Simulation summary

Task: estimate the DFT-HSE06 result for MoRh in P4/mmm.
Answer: D(E) averaged from about 0.2 eV below to about 0.2 eV above EF 0.402 states/eV per atom and ⟨vF⟩ 8.978 10⁵ m/s

Q: What does r2SCAN+rVV10 shifted to the HSE06 gap give for C₂₄H₃₀Cd₂N₂O₁₀ in No. 2?
A: The long-wavelength index of refraction is 1.70, the electronic dielectric constant is 2.90, the optical constant n at 589 nm is 1.73, the optical birefringence (λ → ∞) is 0.170, the birefringence value (Δn) at λ = 589 nm is 0.188 and the Abbe number (νd) is 36.

Task: estimate the DFT-r2SCAN result for ZrScO₂ in No. 166.
Answer: G-modulus 70 GPa and elastic modulus (E) 183 GPa

Task: estimate the DFT-r2SCAN result for a (101̄0) slab of BiSc₂Se in No. 187.
Answer: specific surface energy 0.8 J/m²

Task: estimate the r2SCAN with HSE06 band edges result for Si_Sb in TiScSbO₆ in No. 163 (in the growth limit that most favours this defect).
Answer: ΔEf(q = 0) with the Fermi energy at the VBM 2.36 eV and ΔEf(q = -1) with the Fermi energy at the VBM 3.54 eV

Task: estimate the r2SCAN+rVV10 result for arsenic dioxide in No. 62 (T = 300 K).
Answer: κL,a 1.9 W m-1 K-1, LTC along the b-axis 4.0 W m-1 K-1 and c-axis phonon thermal conductivity kph 2.0 W m-1 K-1

Q: What does r2SCAN+rVV10 give for the Pd₂Si (0001)/K₂Te (111) interface (remark: this method failed a lab check: work of separation)?
A: The work of interfacial separation is 0.63 J/m².

Q: What does DFT-r2SCAN give for Ba₂NbO₉P₂F in No. 4?
A: The electron DOS effective mass is 4.5 m_e, the effective density of states in the conduction band at room temperature is 2.4e+20 cm^-3, the energy distance from the lowest conduction band to the next is 0.29 eV, the mh* is 8.2 m_e, the valence band DOS mass is 7.0 m_e and the Nv at room temperature is 4.6e+20 cm^-3.

Task: estimate the the RPA on a reaction (on r2SCAN's orbitals) result for AlNbRh₂ in No. 123.
Answer: energy released on reaction with solid S (RPA) 2.09 eV per S atom

Task: estimate the r2SCAN+rVV10 result for VIrTe₄ in No. 31.
Answer: shortest V–Te bond length 2.56 Å and shortest Ir–Te bond length 2.65 Å

Task: estimate the DFT-r2SCAN result for Pt₂CaSi₂ in No. 139.
Answer: optical dielectric constant (real part, 633 nm) -6.7 and imaginary relative permittivity (2nk) at 633 nm 11

Task: estimate the r2SCAN+rVV10 shifted to the HSE06 gap result for Ga2Se3 in I41md.
Answer: ordinary refractive index at 589 nm 2.57 and RI at 589 nm (along c) 2.55
Measurements on Ga2Se3 (F-43m) find a refractive index of 2.7 (Wemple-DiDomenico fit to the index from reflectance below the gap).

Q: What does DFT-r2SCAN give for Bi₂Sc₄AsSe in No. 10?
A: The Sc 3d PDOS at EF (states/eV/Sc atom) is 0.58, the Bi 6s PDOS at EF (states/eV/Bi atom) is 0.002, the Bi 6p PDOS at EF (states/eV/Bi atom) is 0.11, the As 4s PDOS at EF (states/eV/As atom) is 0.004, the As 4p PDOS at EF (states/eV/As atom) is 0.054 and the Se 4p PDOS at EF (states/eV/Se atom) is 0.042.

Q: What does r2SCAN+rVV10 with HSE06 band edges give for Te_Zn in BeZn₃Te₄ in No. 215?
A: The number of unpaired electrons in the +2 charge state is 0.00, the number of unpaired electrons in the +1 charge state is 1, the number of unpaired electrons in the 0 charge state is 0.00, the number of unpaired electrons in the -1 charge state is 1 and the number of unpaired electrons in the -2 charge state is 0.00.

Q: What does r2SCAN+rVV10 give for V2SeS3 in C2/m?
A: The V 3d PDOS at EF (states/eV/V atom) is 0.42, the Se 4p PDOS at EF (states/eV/Se atom) is 0.11 and the S 3p PDOS at EF (states/eV/S atom) is 0.061.

Q: What does HSE03 give for ZnAuNd₂Si₂ in No. 187 (under 4 GPa) (remark: doubtful: the run may have ended in a false, metastable or unconverged electronic or spin state)?
A: The mean atomic volume is 22 Å3/atom.

Task: estimate the DFT-r2SCAN result for ZnAuSc₃ in No. 63.
Answer: Sc 3d PDOS at EF (states/eV/Sc atom) 0.67, Au 5d PDOS at EF (states/eV/Au atom) 0.097 and Zn 3d PDOS at EF (states/eV/Zn atom) 0.009

Q: What does DFT-r2SCAN give for Li3Pt2In3 in R3m?
A: The optical dielectric constant (real part, 633 nm) is -10 and the imaginary relative permittivity (2nk) at 633 nm is 4.1.

Q: What does DFT-r2SCAN give for Cu₃Ni₂ in No. 166?
A: The ρλ along the worst axis is 13.9 ×10⁻¹⁶ Ω m².

Task: estimate the MACE-MPA-0 (machine-learned potential) result for GaBP2 in R3m (+1% biaxial strain in the (10-10) plane).
Answer: total energy per atom referenced to zero strain 1.885 meV/atom and mean biaxial stress (tension positive) 1.891 GPa

Q: What does LAK give for Al₆ScMg in No. 123 (remark: doubtful: it includes the strain energy of another functional's geometry)?
A: The formation energy per atom is -0.2 eV atom⁻¹.

Q: What does HISS give for the (311) surface of L12 Pt3In in Pm-3m (7.2 Å film)?
A: The calculated VBM–CBM gap is 0.0 eV.
Measurements on bulk Pt3In (Cu3Au type, Pm-3m) find a band gap of 0 eV (a metal, no gap).

Q: What does r2SCAN+rVV10 give for AuIrSr₆ in No. 12?
A: The Drude plasma frequency is 2.51 eV, the vF,rms is 4.01 ×10⁵ m/s, the resistivity–mean free path product (ρλ) is 32.6 ×10⁻¹⁶ Ω m², the lowest free-carrier plasma energy is 2.36 eV, the ħω_p (max) is 2.69 eV and the ρλ along the most favorable axis is 27.5 ×10⁻¹⁶ Ω m².

Task: estimate the r2SCAN+rVV10 result for SnBi₂Se₄ in No. 166.
Answer: formation energy per atom -0.4 eV atom⁻¹